DFT results

MgGe2O5 (Cmcm) by vdW-DF3-opt2 => calculated band gap 2.48 eV
C5H6N2O2 (Ibam, orthorhombic) by r2SCAN+rVV10 shifted to the HSE06 gap => refractive index at 589 nm (along a) 1.81, refractive index at 589 nm (along b) 2.03, refractive index at 589 nm (along c) 1.51
La2Rh3ZnSn4 (P-4m2) by r²SCAN => reflectance (450 nm) 40 %, reflectance (550 nm) 48 %, reflectance (633 nm) 53 %, reflectance (650 nm) 54 %
film of Bi2O2Se(112) on Ca3V2O8(100) by r2SCAN+rVV10 => work of separation 1.18 J/m², shortest distance across 2.35 Å, interface dipole -0.470 eV
Li10ZnP4S16 (P1, triclinic) by r²SCAN => distance to the next valence band 0.07 eV
carbon dioxide-III by PET-MAD-S 1.6+D3(BJ) (machine-learned potential) => volume 14.1 Å³/atom [observed: CO2 (Pa-3): volume 14.82 Å³/atom (150 K, diffraction)]
RbTlNpBr6 (P-31c, trigonal) by r2SCAN+rVV10 => energy above hull 59 meV/atom, cohesive energy 3.46 eV/atom, density 4.75 g/cm³
HfZr3F8 (R3m, rhombohedral) by DD-PBE0 => calculated band gap 2.33 eV
K3Pa3PuSe8 (R-3m, rhombohedral) by r2SCAN+rVV10 => electrons per atom (filled shells, K 3p) 6.0, band centre from the Fermi level (filled shells, K 3p) -15.14 eV, electrons per atom (filled shells, Pa 6d) 2.4, electrons per atom (filled shells, Pa 5f) 1.8, band centre from the Fermi level (filled shells, Pa 5f) -1.03 eV, electrons per atom (filled shells, Pu 6d) 1.9
Ca2GeTe4 (Pnma, orthorhombic) by r2SCAN+rVV10 shifted to the HSE06 gap => calculated onset above band gap 0.52 eV, onset of direct absorption at 10 per μm 2.42 eV, direct absorption at 589 nm 2.8 per μm, efficiency of an ideal solar cell 0.5 μm thick by direct absorption 16.4 %
LaCe2Pd2Cu2Si4 (Immm) by r²SCAN => mean Bader basin volume (La) 21.3 Å³, mean Bader basin volume (Ce) 20.5 Å³, mean Bader basin volume (Pd) 23.1 Å³, mean Bader basin volume (Cu) 14.5 Å³, mean Bader basin volume (Si) 19.2 Å³
TiSe2 (I41/amd) by vdW-DF-cx => volume 21.4 Å³/atom [observed: TiSe2 (P-3m1): volume 21.60 Å³/atom (diffraction)]
Zr2Cu7 (C2/m, monoclinic) by r²SCAN => elastic constant (C46) 9.0 GPa
W2SeS3 (Pm, monoclinic), holes by r2SCAN + SOC (remark: The undoped crystal's own electrons and holes change the coefficient by 10 μV/K or more up to 10¹⁸ per cm³ at 900 K, and the second set's often at heavier doping and lower temperature too. Those values hang on the gap, and on giving electrons and holes the same relaxation time. r2SCAN usually makes a gap too narrow. HSE06 gives these bands a gap of 1.39 eV) => highest power factor over relaxation time (with a coefficient of at least 100 microvolt per K, 300 K) 3.5 ×10¹⁰ W/(m K² s), highest power factor over relaxation time (with a coefficient of at least 100 microvolt per K, 600 K) 10 ×10¹⁰ W/(m K² s), highest power factor over relaxation time (with a coefficient of at least 100 microvolt per K, 900 K) 27 ×10¹⁰ W/(m K² s)
Cs2BiSb2 (Fmmm, orthorhombic) by r2SCAN+rVV10 shifted to the HSE06 gap => calculated onset above band gap 0.04 eV, onset of direct absorption at 10 per μm 1.05 eV, direct absorption at 589 nm 8.4 per μm, efficiency of an ideal solar cell 0.5 μm thick by direct absorption 10.4 %
SrRuTeO6 (P312, trigonal), 600 K by r²SCAN => lattice thermal conductivity 2.6 W/(m K), isotopically pure lattice thermal conductivity 2.6 W/(m K), lattice thermal conductivity in 100 nm grains 2.2 W/(m K), lattice thermal diffusivity 0.96 mm²/s, isochoric heat capacity 2.70 MJ/(m³ K), heat capacity weighted anharmonic linewidth percent of frequency 5.4
C14H8Cl4K2O5 (C2/c, monoclinic) by r2SCAN+rVV10 => electrons per atom (filled shells, K 3p) 6.0, band centre from the valence band top (filled shells, K 3p) -11.45 eV, electrons per atom (filled shells, H 1s) 0.6, band centre from the valence band top (filled shells, H 1s) -5.80 eV, electrons per atom (filled shells, C 2p) 2.6, band centre from the valence band top (filled shells, C 2p) -4.72 eV
Ti2STe3 (Pm, monoclinic), two-dimensional structure, 1 ML by r2SCAN+rVV10 => cleavage energy 0.32 J/m2
Rh6Pt (C2/m, monoclinic) by r²SCAN => permittivity at 633 nm (ε1) -38, permittivity at 633 nm (ε2) 31
AgBi3Te5 (C2/m), Te vacancy, site 4i at 0.34 0 0.76, in the growth that favours it most by r2SCAN+rVV10 with HSE06 band edges (remark: further charges may be stable) => formation energy with Fermi level at valence band top (charge +2) 1.11 eV, formation energy with Fermi level at valence band top (charge +1) 1.46 eV, formation energy with Fermi level at valence band top (charge 0) 1.41 eV
SrCa3IrO6 (010) surface (C2, monoclinic), terminated by 2 Sr, with 2 O beneath, from the bulk band edges by r²SCAN => surface electron affinity 2.07 eV
Rh4Zn3In (R-3m) by r²SCAN => electrons per atom (filled shells, Rh 4d) 8.6, band centre from the Fermi level (filled shells, Rh 4d) -1.98 eV, electrons per atom (filled shells, Zn 3d) 10, band centre from the Fermi level (filled shells, Zn 3d) -6.76 eV, electrons per atom (filled shells, In 5s) 1.2, band centre from the Fermi level (filled shells, In 5s) -6.47 eV
Ba3Tc2O7 (I4/mmm, tetragonal) by HSE => calculated least direct gap 2.87 eV
Sc3Ga5O12 (Ia-3d, cubic), V_Sc by r2SCAN with HSE06 band edges => transition level above valence band (+1/-1) 1.16 eV, transition level below conduction band (+1/-1) 4.29 eV, transition level above valence band (-2/-3) 1.86 eV, transition level below conduction band (-2/-3) 3.58 eV
LaLuNSeF (C2/m) by PET-MAD-S 1.6 (machine-learned potential) (remark: doubtful: the cell and its end members may not have kept one structure) => energy of mixing from La2NSeF and Lu2NSeF in the C2/m structure 72.42 meV/atom
K3Tl2InO6 (C2/m, monoclinic) by r²SCAN => energy above hull 2 meV/atom, cohesive energy 3.57 eV/atom, density 6.67 g/cm³, formation energy with spin-orbit coupling -1.375 eV/atom
75R-SiC (R3m) by r²SCAN => formation energy -0.30 eV/atom [observed: SiC (β, cubic, F-43m): formation enthalpy -65.3 kJ/mol (298 K)]
KHg(OCN)3 (Pnma, orthorhombic) by r2SCAN+rVV10 => volume 15.6 Å³/atom [observed: volume 16.33 Å³/atom (diffraction)]
Sc2AsSe (C2/m, monoclinic) by SG4 => density of states within about 0.4 eV of the Fermi level 0.396 states/eV per atom
Mg2ZrPt3 (P-3m1, trigonal), neutral V_Pt (next to 5 Mg and 3 Zr), pure-element reservoirs, 36-atom supercell by GGA-PBEsol => formation energy 1.68 eV
TlCu4S3 (P4/mmm, tetragonal) by r²SCAN => resistivity times mean free path along worst axis 81.3 ×10⁻¹⁶ Ω m²
MgZn2Te3 (Cc, monoclinic), Te_Zn, crystallographic site 4a located at 0.0, 0.25, 0.5 by r2SCAN+rVV10 with HSE06 band edges => unpaired electrons (charge +2) 0.00, unpaired electrons (charge +1) 1, unpaired electrons (charge 0) 0.00, unpaired electrons (charge -1) 1, unpaired electrons (charge -2) 0.00